Compound  Space group  System  Method  Remark  Result  experiment
Rh6CuAl5  Cmmm  -  r²SCAN  -  resistivity times mean free path along worst axis 20.3 ×10⁻¹⁶ Ω m²  -
Ac3Si2S8I  C2/c  N on S's site, site 8f at 0.15 0.1 0.85  r2SCAN+rVV10 with HSE06 band edges  further charges may be stable  emission width at 300 K (electron capture at charge 0) 0.52 eV  -
Ni2Si(001) (Pnma)/TeO2(100) (P41212) contact  -  -  r2SCAN+rVV10 with HSE06 band edges  this method failed a lab check: a barrier's change between two metals on one substrate  electron barrier 2.20 eV; hole barrier 1.92 eV  -
amorphous Mg0.8Si0.2O1.2 on GaN  -  -  dielectric-dependent PBE0  a learned potential made the glass  theoretical insulator gap 6.61 eV  -
K6PbI8  Fm-3m, no. 225  -  r2SCAN+rVV10  -  mean Bader basin volume (K) 22.9 Å³; mean Bader basin volume (Pb) 27.3 Å³; mean Bader basin volume (I) 59.6 Å³  -
K2CuNbS4  Fddd, no. 70  -  RPBE  -  volume 30.1 Å³ per atom  volume 26.50 Å³/atom (diffraction)
SrI2  Pbca, no. 61  -  r2SCAN+rVV10  -  electron mass (along c) 0.97 m_e; electron mass (along b) 1.1 m_e; electron mass (along a) 3.6 m_e  -
ZnS  P42/mnm, no. 136  -  r²SCAN  -  density 3.93 g/cm³; energy above competing phases 51 meV/atom; cohesive energy 3.14 eV/atom  ZnS (phase not stated): density 4100 kg/m³ (Ag-activated scintillator), cohesive energy 3.18 eV per atom (bulk 3D crystal)
Ba6AmO8  Fm-3m, no. 225  -  r²SCAN  -  magnetisation 0.18 T  -
CaN2F2  C2/m, no. 12  (001)-oriented surface, F-terminated, with Ca beneath, from the bulk band edges  r2SCAN+rVV10  -  surface ionization energy 9.23 eV  -
C17H13FO2  P-1, no. 2  -  r2SCAN+rVV10  -  nearest neighbours (H–O) 0.97 Å; nearest neighbours (C–H) 1.08 Å; nearest neighbours (C–F) 1.35 Å; nearest neighbours (C–O) 1.36 Å; nearest neighbours (C–C) 1.37 Å  -
PrMn2Ge2  I4/mmm  -  r²SCAN  -  quadrupole coupling size (Ge) 51.1 MHz; highest NQR line (Ge) 8.52 MHz  -
Mg3Ag7In2  I4/mmm, no. 139  -  r²SCAN  -  electrons per atom (filled shells, Ag 4d) 9.8; band centre from the Fermi level (filled shells, Ag 4d) -5.31 eV; electrons per atom (filled shells, In 5s) 1.5; band centre from the Fermi level (filled shells, In 5s) -6.12 eV; electrons per atom (filled shells, In 5p) 3.2; band centre from the Fermi level (filled shells, In 5p) -3.06 eV  -
Ca2LaCu6  P6/mmm, no. 191  -  r²SCAN  -  unscreened plasma energy of free electrons 4.70 eV; least unscreened plasma energy over polarisations 4.03 eV; lowest plasmon 9.03 eV; plasmonic quality −ε1/ε2 at 633 nm 0.98; sunlight absorbed by an opaque piece 34 %; daylight through a 10 nm film 40 %  -
Rb2K2RuO4  C2/m, no. 12  -  r²SCAN  -  volume 20.0 Å³ per atom  -
HfCu4Al  F-43m, no. 216  -  r²SCAN  -  density 9.368 g/cm³; mean distance to the nearest neighbour 2.571 Å; lattice constant a 6.882 Å; mean distance from the Al site to its 16 nearest neighbours 2.884 Å  -
KHoS2(0001) (R-3m)/Ta3N5(001) (Cmcm) interface  -  -  r2SCAN+rVV10 with HSE06 band edges  4f levels left out  valence offset (film less substrate) 0.39 eV; conduction offset (film less substrate) 1.34 eV  -
Y4Ru3Ni  I4/mmm, no. 139  (100)-oriented surface, film thickness 4.7 Å  HSE  -  work function 2.77 eV  -
half-Heusler ScAuPb  -  -  HSE  -  theoretical band gap 0.20 eV  -
amorphous Hf59Ti41 oxide  -  -  r2SCAN+rVV10  a learned potential made the glass  Cahill-Pohl minimum thermal conductivity at 300 K 1.0 W/(m K); Cahill-Pohl minimum thermal conductivity at high temperature 1.1 W/(m K); longitudinal speed of sound 5.23 km/s; transverse speed of sound 2.70 km/s  -
Ba4LuPt3O12  C2/m  -  r²SCAN  -  states at the Fermi level per eV per atom of its element (Ba 5d) 0.058; states at the Fermi level per eV per atom of its element (Lu 5d) 0.017; states at the Fermi level per eV per atom of its element (Lu 4f) 0.070; states at the Fermi level per eV per atom of its element (Pt 5d) 0.99; states at the Fermi level per eV per atom of its element (O 2p) 0.38  -
Y3MgCo2  P4/mmm, no. 123  -  r²SCAN  -  field gradient Vzz (Mg) -0.85 ×10²¹ V/m²; field gradient's asymmetry (Mg) 0.00; quadrupole coupling size (Mg) 4.08 MHz; highest NQR line (Mg) 1.22 MHz; field gradient Vzz (Co) 0.55 ×10²¹ V/m²; field gradient's asymmetry (Co) 0.00  -
MoO3  Pc  -  r²SCAN  signs depend on the cell's orientation  Pockels coefficient (r33) -35.1 pm/V; Pockels coefficient (r62) -30.1 pm/V; Pockels coefficient (r11) -25.0 pm/V; Pockels coefficient (r21) -17.7 pm/V; Pockels coefficient (r31) 6.68 pm/V; Pockels coefficient (r23) 5.54 pm/V  -
LaMgAl3  I-4m2  -  r²SCAN  -  quadrupole coupling size (Mg) 5.75 MHz; highest NQR line (Mg) 1.73 MHz  -
Sc7Hf  Immm, no. 71  -  r²SCAN  -  resistivity times mean free path along worst axis 63.7 ×10⁻¹⁶ Ω m²  -
Ruddlesden-Popper Sr2TiO4  I4/mmm, no. 139  +1.5% [001]/[110] shear strain  TASK  -  theoretical smallest direct gap 2.952 eV  -
C3S2  Cmce  -  r2SCAN+rVV10  -  shear modulus 4 GPa; Young's modulus 10 GPa  -
CaGa2SnO6  R-3, no. 148  -  r²SCAN  -  energy above hull 53 meV/atom; cohesive energy 5.06 eV/atom; density 5.06 g/cm³; formation energy with spin-orbit coupling -2.250 eV/atom  -
V(C4O4)F·2H2O  P21/c, no. 14  -  r2SCAN+U+rVV10  -  field gradient Vzz (V) -8.25 ×10²¹ V/m²; field gradient's asymmetry (V) 0.27; quadrupole coupling size (V) 10.4 MHz; highest NQR line (V) 2.21 MHz; field gradient Vzz (F) 11.0 ×10²¹ V/m²; field gradient's asymmetry (F) 0.25  -
YNbSn  P4/nmm, no. 129  -  r²SCAN  metallic, and in good metals electrons carry most of the heat  bulk over shear modulus 3.17; longitudinal sound speed 4.42 km/s; transverse sound speed 2.09 km/s; mean sound speed 2.35 km/s; Debye temperature 242 K; minimum lattice thermal conductivity 0.57 W/(m K)  -
rutile SnO2  -  vacancy-assisted diffusion of substitutional chlorine on oxygen sites, triply positive  HSE  -  migration barrier (in all three dimensions) 1.86 eV; top of the highest hop in which the guest moves 1.33 eV  -
β-KSiH3  Pnma  -  r²SCAN  -  mean Bader charge (K) 0.83 e; mean Bader charge (Si) 1.37 e; mean Bader charge (H) -0.73 e  -